## DyBi2O4I in P4/mmm, at 300 K
r²SCAN results
κL along a in a single 100 nm grain: 5.9 W/(m·K)
b-axis κph within one 100 nm crystallite: 5.9 W/(m·K)
κL along c in a single 100 nm grain: 0.79 W/(m·K)

## MgTi2Ir2 in P4/mbm
PBEsol results
enthalpy of formation: -0.64 eV per atom

## Pd8Sb3 in R-3c
r²SCAN results
volume: 16.7 A^3/atom
measured: volume 16.37 Å³/atom (diffraction)

## In5Ga3Se7S in P3m1, +1.6% biaxial strain in the (0001) plane
MACE-MPA-0+D3(BJ) (machine-learned potential) results
volume: 28.5 A^3/atom

## CoPS in Pbca
r²SCAN results
hull distance: 0.0 meV atom⁻¹
E_coh: 4.30 eV per atom
theoretical density: 5.07 g/cm³
measured: CoPS (pyrite-type derivative): density 5.08 g/cm³ (298 K, tetragonal, X-ray density)

## Sr4RhTaO8 in Cmmm
r²SCAN results
enthalpy of formation: -2.84 eV per atom

## amorphous Ge0.26Te0.31Se0.43
r²SCAN with HSE06's shift results
remark: a learned potential made the glass; this method failed a lab check: Tauc gap, between like materials
computed Tauc-plot optical bandgap: 1.152 eV

## ReWS3Se in P3m1
LDA results
volume: 17.5 A^3/atom

## Mg3BN3 in P4/mmm
PBEsol results
volume: 10.6 A^3/atom
measured: Mg3BN3 (P63/mmc): volume 12.46 Å³/atom (diffraction)

## BaV2F6 in P-31m
r²SCAN+U shifted to the HSE06 gap results
static index of refraction (electronic only): 1.50
ε∞: 2.25
refractive index n (λ = 589 nm): 1.51
long-wavelength refractive-index anisotropy: 0.005
birefringence at 589 nm: 0.006
Abbe number: 66

## LiCeSn2 in Cmcm
r²SCAN results
total DOS at the Fermi energy calculated with SOC: 0.39 per eV per atom

## Co6Cu3AlIn2 in C2/m
PET-OMat-S (machine-learned potential) results
enthalpy of formation: 0.09 eV per atom

## Cs2PuSe3 in C2/c
r²SCAN+rVV10 results
hull distance: 97 meV atom⁻¹
E_coh: 3.75 eV per atom
theoretical density: 5.17 g/cm³
E_form (SOC): -1.538 eV per atom

## Na3Sc3VO8 in R-3m
HSE06 results
computed bandgap energy: 2.97 eV

## Fe(110) on BaWO4(101) (scheelite structure)
r²SCAN+rVV10 results
remark: this method failed a lab check: a work of adhesion's change between two substrates
work of separation: 0.670 J/m^2
work of adhesion (capped at twice the metal surface energy): 0.675 J/m^2
Young–Dupré contact angle: 140 degrees

## MoCoB in Pnma
r²SCAN results
volume: 10.1 A^3/atom
measured: volume 10.39 Å³/atom (diffraction)